Calculated properties

PaCBr [No. 12] by r²SCAN+rVV10 => net magnetic moment 0.0 μB per atom
Y3Sb2Se [No. 71] by r²SCAN+rVV10 => elastic constant (C11) 126 GPa, elastic constant (C12) 19.7 GPa, elastic constant (C13) 65.6 GPa, elastic constant (C22) 176 GPa, elastic constant (C23) 18.7 GPa, elastic constant (C33) 128 GPa
HfSiO4(100) covered by CuZn(110) by r²SCAN+rVV10 (remark: this method failed a lab check: a work of adhesion's change between two substrates) => work of separation 0.83 J/m², work of adhesion (at most twice the metal's surface energy) 0.83 J/m², contact angle 119 degrees
C14H15FN2O2S [No. 2] by r²SCAN+rVV10 => field gradient Vzz (S) 21.0 ×10²¹ V/m², field gradient's asymmetry (S) 0.55, quadrupole coupling size (S) 35.3 MHz, highest NQR line (S) 18.5 MHz, field gradient Vzz (F) 27.1 ×10²¹ V/m², field gradient's asymmetry (F) 0.17
B11 TiAu [No. 129] by PBEsol => volume 16 Å³ per atom [experiment: TiAu (Pm-3m): volume = 17.23 Å³/atom (diffraction)]
BaCoTe2O8 [No. 12] by r²SCAN+U => hole mass (at 8° from the normal to the bc plane) 18 m_e, hole mass (along b) 43 m_e
TiMnFeAl [No. 216] by r2SCAN => shear modulus 68.4 GPa, Young's modulus 170 GPa, Poisson ratio 0.25, density 5.60 g/cm³, hydrostatic bulk modulus 112 GPa, universal anisotropy index 1.0
DyTaO4 [P2/c], (010) surface, ending in 2 O over Dy, from the bulk band edges by HSE06 (remark: 4f levels left out) => surface ionization energy 8.7 eV